| Formula | Symmetry | System | Theory | Remark | Highest Γ-point phonon frequency [cm^-1] | expt. |
|---|---|---|---|---|---|---|
| Lu | P63/mmc | - | PET-OMat-S (machine-learned potential) | without LO-TO splitting | 114 | - |
| TlAlMo2O8 | P-3m1 | - | r2SCAN | without LO-TO splitting | 1013 | - |
| rosiaite (PbSb2O6) | - | pressurized to 3 GPa | PBEsol | without LO-TO splitting | 653 | - |
| wurtzite BP | - | - | GFN1-xTB (tight binding) | without LO-TO splitting | 789 | BP (zinc blende, F-43m): highest zone-centre phonon = 794 cm⁻¹ (300 K, Raman scattering) |